Computed values

Calculations on In₄AuCu (P4/mmm) with PET-OMAD-S (machine-learned potential) yield an isotropically averaged linear thermal expansion coefficient (TEC) at 300 K of 20.50 ppm/K, a Grüneisen constant γ at 300 K of 2.182, a molar heat capacity at constant pressure and 300 K of 152.10 J/(mol K) and a S at 298.15 K of 269.34 J/(mol K). With LDA, we obtain for Cs₂SiH₆ (Fm3̄m) (remark: doubtful) an isotropically averaged linear thermal expansion coefficient (TEC) at 300 K of 26.58 ppm/K, a Grüneisen constant γ at 300 K of 1.479, a molar heat capacity at constant pressure and 300 K of 108.90 J/(mol K) and a S at 298.15 K of 148.32 J/(mol K). Calculations on GaCuY₂ (Fm3̄m) with r2SCAN yield an isotropically averaged linear thermal expansion coefficient (TEC) at 300 K of 12.24 ppm/K, a Grüneisen constant γ at 300 K of 1.452, a molar heat capacity at constant pressure and 300 K of 100.12 J/(mol K) and a S at 298.15 K of 172.44 J/(mol K). As measured, GaP (F-43m) has a linear thermal expansion coefficient of 5.3 10⁻⁶/K (zincblende, single crystal, 300 K, n-type, 1-8e16 cm-3), a Grüneisen parameter of 0.76 (high-temperature value, thermal expansion), a heat capacity of 44.11 J/(mol K) (298.15 K) and a standard entropy of 12.28 cal/(mol K) (298 K). With PBEsol, we obtain for zinc blende GaP an isotropically averaged linear thermal expansion coefficient (TEC) at 300 K of 4.890 ppm/K, a Grüneisen constant γ at 300 K of 0.693, a molar heat capacity at constant pressure and 300 K of 43.74 J/(mol K) and a S at 298.15 K of 52.56 J/(mol K). Calculations on zinc blende SiGe (F4̄3m) (at 4.5 GPa) with LDA yield an isotropically averaged linear thermal expansion coefficient (TEC) at 300 K of 2.413 ppm/K, a Grüneisen constant γ at 300 K of 0.433, a molar heat capacity at constant pressure and 300 K of 42.30 J/(mol K) and a S at 298.15 K of 49.80 J/(mol K). With r2SCAN, we obtain for B2 GaCo (at 9 GPa) an isotropically averaged linear thermal expansion coefficient (TEC) at 300 K of 9.117 ppm/K, a Grüneisen constant γ at 300 K of 1.917, a molar heat capacity at constant pressure and 300 K of 46.86 J/(mol K) and a S at 298.15 K of 53.24 J/(mol K). When Al3Ti (I4/mmm) is measured, the linear thermal expansion coefficient is 14 10⁻⁶/K. When Al3Ti (I4/mmm) is measured, the heat capacity is 98.38 J/(mol K) (298 K) and the standard entropy is 94.56 J/(mol K) (298 K). Calculations on L12 Al₃Ti (Pm3̄m) with PBEsol yield an isotropically averaged linear thermal expansion coefficient (TEC) at 300 K of 11.62 ppm/K, a Grüneisen constant γ at 300 K of 1.618, a molar heat capacity at constant pressure and 300 K of 90.92 J/(mol K) and a S at 298.15 K of 91.04 J/(mol K). Calculations on MgGeN₂ (R3̄m) with r2SCAN yield an isotropically averaged linear thermal expansion coefficient (TEC) at 300 K of 8.323 ppm/K, a Grüneisen constant γ at 300 K of 1.668, a molar heat capacity at constant pressure and 300 K of 72.56 J/(mol K) and a S at 298.15 K of 56.40 J/(mol K). With PET-OMAD-S (machine-learned potential), we obtain for PtSi₂ (Fm3̄m) an isotropically averaged linear thermal expansion coefficient (TEC) at 300 K of 10.38 ppm/K, a Grüneisen constant γ at 300 K of 2.018, a molar heat capacity at constant pressure and 300 K of 67.59 J/(mol K) and a S at 298.15 K of 80.55 J/(mol K). Measurements on PtS (P42/mmc) find a heat capacity of 10.37 cal/(mol K) (298 K) and a standard entropy of 55.1 J/(mol K) (298 K). Calculations on PtS (P4₂/mmc) with r2SCAN yield an isotropically averaged linear thermal expansion coefficient (TEC) at 300 K of 3.903 ppm/K, a Grüneisen constant γ at 300 K of 0.831, a molar heat capacity at constant pressure and 300 K of 43.32 J/(mol K) and a S at 298.15 K of 55.94 J/(mol K). Calculations on SnInPt (F4̄3m) with r2SCAN yield an isotropically averaged linear thermal expansion coefficient (TEC) at 300 K of 11.26 ppm/K, a Grüneisen constant γ at 300 K of 1.999, a molar heat capacity at constant pressure and 300 K of 75.09 J/(mol K) and a S at 298.15 K of 127.59 J/(mol K). In the lab, Pt (Fm-3m) shows a linear thermal expansion coefficient of 9 10⁻⁶/K (at STP), a Grüneisen parameter of 2.54 (fcc), a heat capacity of 26.1 J/(mol K) (fcc, 293 K) and a standard entropy of 41.6 J/(mol K) (298.15 K, evaluated compilation). Calculations on Pt (Fm-3m) with PET-OMAD-S (machine-learned potential) yield an isotropically averaged linear thermal expansion coefficient (TEC) at 300 K of 9.477 ppm/K, a Grüneisen constant γ at 300 K of 2.800, a molar heat capacity at constant pressure and 300 K of 24.75 J/(mol K) and a S at 298.15 K of 40.34 J/(mol K).